Simulation summary

Q: What does a hybrid's calculation of manganese's light (HSE06 ΔSCF on r²SCAN+U's structure, scaled to measurement) give for Ca3(TeO3)2Br2 [C2/m]?
A: The Mn²⁺ photoluminescence (PL) energy is 1.937 eV.

Task: estimate the a hybrid's calculation of manganese's light (HSE06 ΔSCF on r²SCAN+U's structure, scaled to measurement) result for orthorhombic AlBMg2O5 [Pbam] (ion: Mn2+).
Answer: Mn²⁺ photoluminescence (PL) energy 1.5 eV

Task: estimate the a hybrid's calculation of manganese's light (HSE06 ΔSCF on r²SCAN+U's structure, scaled to measurement) result for olivine-type Mg2SiS4 [Pnma].
Answer: Mn²⁺ photoluminescence (PL) energy 1.79 eV

Task: estimate the a hybrid's calculation of manganese's light (HSE06 ΔSCF on r²SCAN+U's structure, scaled to measurement) result for trigonal GeMgO6Te [P-31c].
Answer: Mn²⁺ photoluminescence (PL) energy 2.093 eV